r2SCAN+rVV10 gives Na2Sc2Hg3 (I4/mmm, no. 139) a net magnetization of 0.00 μB per atom.

DFT (r2SCAN) gives Sc4SbTe4 (C2/m, no. 12) (-1% uniaxial strain along [001]) a DOS within ~0.2 eV of E_F of 0.323 states/eV per atom, a strain energy of 0.558 meV/atom and a tension-positive uniaxial stress of -0.657 GPa.

DFT (r2SCAN) predicts that ZrRuRhZn (Pmmm, no. 47) has a magnitude of C_Q(Ru) of 98.7 MHz, a highest ν_NQR(Ru) of 29.5 MHz, an electric field gradient V_zz at Rh of -8.46 ×10²¹ V/m², a rhodium electric field gradient (EFG) asymmetry parameter of 0.15, an electric field gradient V_zz at Zn of 1.06 ×10²¹ V/m² and a zinc electric field gradient (EFG) asymmetry parameter of 0.78.

r2SCAN with HSE06 band edges predicts that Al on C's site in 3C-SiC (F-43m) (in the growth that favours it most) (remark: further charges may be stable) has an E_form (E_F at midgap) of 6.89 eV.

r2SCAN+rVV10 gives Ge2Te3 (P-31m, no. 162) (at 300 K) a lattice thermal conductivity of 1.9 W/m·K, an isotopically pure lattice thermal conductivity of 1.9 W/m·K, a lattice thermal conductivity of a polycrystal with 100 nm grains of 1.4 W/m·K, a lattice component of thermal diffusivity of 1.4 mm²/s, a constant-volume volumetric heat capacity ρc_v of 1.36 MJ/(m³ K) and an anharmonic phonon line width in % of frequency (heat-capacity-weighted average) of 2.6.

r2SCAN+rVV10 predicts that P6222 TaGe2 (10-10) on top of P21/c HfO2 (10-1) has a shortest interatomic distance across the interface of 1.93 Å and an interfacial dipole shift of 0.518 eV.

r2SCAN+rVV10 gives Cs2NpO4 (I4/mmm) a volume of 19.9 Å³/atom.

hybrid DFT (HSE06) gives tetragonal YNbO4 (I41/a, no. 88) a calculated minimum vertical band gap of 5.744 eV. Measurements on YNbO4 (monoclinic fergusonite, C2/c) find a band gap of 4.55 eV (powder, UV-vis diffuse reflectance).

r2SCAN+rVV10 gives the (01-15) facet of Ba4O3 (R-3m, no. 166) (terminated by Ba over O) an E_vac − E_F of 2.62 eV.

hybrid DFT (HSE06) predicts that Ba2TlSbO6 (Fm-3m, no. 225) (-4.5% biaxial strain in the (001) plane, other dimensions held) has a calculated minimum vertical band gap of 1.903 eV, a strain energy of 74.11 meV/atom and a ⟨σ_∥⟩ (tension positive) of -20.06 GPa.

DFT (r2SCAN) predicts that a Be contact on H-terminated diamond (110) has an areal energy density of the interface of 0.87 J/m^2.

DFT (PBEsol) predicts that Ca8Pd (Fm-3m) has a formation energy of -0.16 eV atom⁻¹.

DFT (r2SCAN) gives ZnIn2SnP4 (I-42m) a mean phonon frequency ⟨ω⟩ for Zn atoms of 143 1/cm, a mean phonon frequency ⟨ω⟩ for In atoms of 124 1/cm, a mean phonon frequency ⟨ω⟩ for Sn atoms of 136 1/cm and a mean phonon frequency ⟨ω⟩ for P atoms of 293 1/cm.

DFT (r2SCAN) predicts that PdIrTe3 (Cmc21, no. 36) has an interband ε_2 at 3 eV of 14 and an interband ε_2 at 5 eV of 8.3.

DFT (r2SCAN) predicts that ZnSnCl6 (R-3, no. 148) has a static dielectric constant κ of 15.7.

r2SCAN+U gives Sr6MgW4O18 (P1, no. 1) a ⟨V_Bader⟩(Sr) of 17.1 Å³, a ⟨V_Bader⟩(Mg) of 5.0 Å³, a ⟨V_Bader⟩(W) of 9.7 Å³ and a ⟨V_Bader⟩(O) of 15.1 Å³.